Experimentally, CaAgSb (Pnma) has a volume of 24.75 Å³/atom (diffraction). With DFT-PBE, we obtain for CaAgSb (Pnma) a volume of 25.3 Å³/atom.

Calculations on GeAs2Te (R-3m) with r2SCAN+rVV10 yield a volume of 25.0 Å³/atom.

With DFT-r2SCAN, we obtain for LiNbMoO6 (P-42_1m) a density of 4.80 g/cm³, an energy above competing phases of 7 meV/atom and a cohesive energy of 5.89 eV/atom.

With rSCAN, we obtain for BaAl2ZrO6 (I-42m) an energy of formation of -3.16 eV/atom.

Calculations on double perovskite Sr2MgTeO6 (I4/m) with DFT-r2SCAN yield a density of 5.65 g/cm³, an energy above competing phases of -64 meV/atom and a cohesive energy of 5.01 eV/atom.

Calculations on GaBP2 (P-4m2) with PBEsol on HSE06 bands + SOC yield an electron mobility at 300 K (mean over directions) of 1191 cm²/(V s), an electron mobility at 300 K (along c) of 1795 cm²/(V s), an electron mobility at 300 K (normal to the strained plane) of 1795 cm²/(V s), a hole mobility at 300 K (mean over directions) of 640.2 cm²/(V s), a hole mobility at 300 K (in the basal plane) of 594.3 cm²/(V s) and a hole mobility at 300 K (in the strained plane, on average) of 594.3 cm²/(V s).

Calculations on Sc6ReTe2 (P-62m) with DFT-r2SCAN yield a density of 5.84 g/cm³, an energy above competing phases of -16 meV/atom, a cohesive energy of 4.73 eV/atom and a states at Fermi level of 0.84 per eV per atom.

Calculations on Cs3MnCrO8 (R3m) with r2SCAN+U yield an energy of formation of -1.77 eV/atom.